DFT results

Within r2SCAN+rVV10, I-42m Cu2CdGeTe4(103) on P63/mmc MoS2(0001) is found to have a work of separation of 0.252 J/m², a d_min (film–substrate) of 2.28 angstrom and an interface dipole potential of 0.114 eV.
RuSi2 (Cmce, No. 64) was studied in GW (G₀W₀@r2SCAN), where its computed Eg (direct) equals 1.01 eV, its QP renormalization factor Z_VBM equals 0.79, its quasiparticle residue at the bottom of the conduction band equals 0.78 and its computed min. direct gap (incl. SOC) equals 1.01 eV.
Within HSE06 + spin-orbit coupling, the interface of Al0.0625Ga0.9375As0.1875P0.625Sb0.1875 with Sn0.125Ge0.875, pseudomorphic on GaAs(110) (remark: this method failed a lab check: barrier for electrons) is found to have a barrier height for electrons going from Al0.0625Ga0.9375As0.1875P0.625Sb0.1875 to Sn0.125Ge0.875 of -0.460 eV.
R-3m Bi4Se3(0001) on P63/mmc K3As(0001) was studied in r2SCAN+rVV10 (remark: this method failed a lab check: work of separation), where its work of separation equals 0.630 J/m².
NbNi2Pt2 (C2/c, No. 15) was studied in r2SCAN, where its bare plasma frequency ωpl equals 2.80 eV, its root-mean-square Fermi velocity equals 2.24 ×10⁵ m/s, its ρ0λ product equals 15.3 ×10⁻¹⁶ Ω m², its smallest principal plasma frequency equals 2.48 eV, its largest principal plasma frequency equals 3.30 eV and its resistivity–mean free path product along the best axis equals 11.6 ×10⁻¹⁶ Ω m².
Within r2SCAN+rVV10, RbIn2NpCl6 (R3, No. 146) is found to have a ΔE_hull of 87 meV atom⁻¹, a crystal binding energy relative to isolated atoms of 3.70 eV per atom, a volumetric mass density of 3.92 g/cm^3 and a formation energy with SOC of -1.785 eV per atom.
TlMgMnBr5 (C2/c, No. 15) was studied in r2SCAN+U+rVV10, where its ΔE_hull equals 72 meV atom⁻¹, its volumetric mass density equals 4.62 g/cm^3 and its formation energy with SOC equals -1.268 eV per atom.
Rb(H2SO4)(HSO4) (P21/c) was studied in r2SCAN, where its band gap pressure coefficient equals 186 meV/GPa, its computed change in band gap per unit volumetric strain equals -2.92 eV, its computed hydrostatic deformation potential of the lowest direct gap (dE/d ln V) equals -2.97 eV and its inverse volume compressibility equals 15.7 GPa.
TiNbPd8 (P4/m, No. 83) was studied in HSE06, where its density of states within about 0.2 eV of the Fermi energy equals 0.622 states/eV per atom.
The Li interstitial in a-LaAlO (atomic ratio La:Al:O = 20:20:60) (site-averaged, EF at the VBM, referenced to bcc Li) was studied in r2SCAN (remark: the same calculation in HSE06 failed its lab check; a learned potential made the glass), where its formation energy of the +1 charge state equals -3.37 eV and its formation energy of the 0 charge state equals 0.47 eV.
Within r2SCAN, TiCuAl2 (P4/mmm, No. 123) is found to have an Im ε_inter at ħω = 0.5 eV of 27, an Im ε_inter at ħω = 0.75 eV of 23, an Im ε_inter at ħω = 1 eV of 23, an Im ε_inter at ħω = 1.25 eV of 22, an Im ε_inter at ħω = 1.5 eV of 17 and an Im ε_inter at ħω = 2 eV of 15.
NiPdGe2 (Pmc21) was studied in r2SCAN, where its resistivity × MFP, worst axis equals 20.8 ×10⁻¹⁶ Ω m².
Within HSE06 + spin-orbit coupling, electron transport in Ca3VN3 (Cmcm, No. 63) is found to have a Seebeck coefficient at room temperature and a carrier concentration of 1e+18 cm⁻³ of -654 μV/K, a Seebeck coefficient at room temperature and a carrier concentration of 1e+19 cm⁻³ of -456 μV/K, a Seebeck coefficient at room temperature and a carrier concentration of 1e+20 cm⁻³ of -262 μV/K and a Seebeck coefficient at room temperature and a carrier concentration of 1e+21 cm⁻³ of -105 μV/K.
InGa2P3 (C222_1, No. 20) was studied in r2SCAN, where its formation energy equals -0.46 eV per atom.
Within r2SCAN+rVV10 with HSE06 band edges, the Ti2CCl2/ML HfS2 contact (remark: this method failed a lab check: a barrier's change between two contacts, against spectra) is found to have an n-type Schottky barrier of 0.253 eV and a p-type Schottky barrier of 1.80 eV.
Experimentally, LaAl3 (P63/mmc) has a formation enthalpy of -176 kJ/mol (powder, direct calorimetry). Within rVV10, D019 lanthanum trialuminide is found to have a formation energy of -0.44 eV per atom.
AgCoCr4Se8 (F-43m, No. 216) was studied in r2SCAN, where its formation energy equals -0.68 eV per atom.
Within GFN1-xTB (tight binding), willemite-II silicon nitride (+1.5% (001) biaxial strain, out-of-plane dimension fixed) is found to have an E(ε) − E(0) of 6.845 meV atom⁻¹ and an average in-plane stress (tensile positive) of 6.803 GPa.
La3Fe on amorphous ZrO2 was studied in r2SCAN with HSE06 band edges (remark: a learned potential made the glass; doubtful), where its p-type Schottky barrier equals 4.343 eV.
Within r2SCAN, BaIn7 (P4/mmm, No. 123) is found to have a Ba 5d contribution to N(EF) in states per eV per Ba atom of 0.25, an In 5s contribution to N(EF) in states per eV per In atom of 0.075 and an In 5p contribution to N(EF) in states per eV per In atom of 0.24.
TlNa2AgO2 (I4/mmm, No. 139) was studied in PBEsol (remark: without LO-TO splitting), where its highest Γ-point phonon frequency equals 479 cm^-1.
Within r2SCAN with HSE06 band edges, a Zn vacancy in ordered AgCd0.5Zn1.5GaS4 (P1, No. 1) (Wyckoff position 1a (0.49, 0.83, 0.76)) (remark: further charges may be stable) is found to have a number of unpaired electrons (q = +2) of 0.00, a number of unpaired electrons (q = -1) of 1 and a number of unpaired electrons (q = -2) of 0.00.
Within r2SCAN, Mg6IrZn (I4/mmm) is found to have an ε′(633 nm) of -17 and an imaginary part of the dielectric function at 633 nm of 23.
TaRu3 (P-6m2) was studied in r2SCAN, where its 400–700 nm absorption cross section per volume of a sphere in water in the small-particle limit equals 6.1 μm²/μm³ and its 700–1350 nm absorption cross section per volume of a sphere in water in the small-particle limit equals 2.4 μm²/μm³.